Compound & Space group & System & Functional & Result & experiment \\
\hline
Ga$_{2}$Te$_{5}$ & I4/m & -1.2% uniaxial strain along [001] & r²SCAN & lattice parameter a 8.176 Å; unit-cell edge length c 6.836 Å; crystal density 5.651 g/cm^3; average distance from each atom to its closest neighbor 2.702 Å; shortest Te–neighbor distance in the first coordination shell 2.646 Å; maximum distance from Te to its first-shell neighbors 3.042 Å & unstrained Ga2Te5 (I4/m): a = 7.913, c = 6.848 Å (X-ray diffraction); unstrained Ga2Te5 (tetragonal, I4/m): density = 5.85 g/cm³ \\
Rb$_{2}$Gd$_{2}$Te$_{3}$S & P3m1 & - & r²SCAN+rVV10 & V$_{zz}$ at the S nucleus -1.30 ×10²¹ V/m²; (V$_{xx}$ − V$_{yy}$)/V$_{zz}$ at the S site 0.02; magnitude of the S quadrupole coupling constant 2.19 MHz; maximum sulfur nuclear quadrupole resonance (NQR) frequency 1.09 MHz & - \\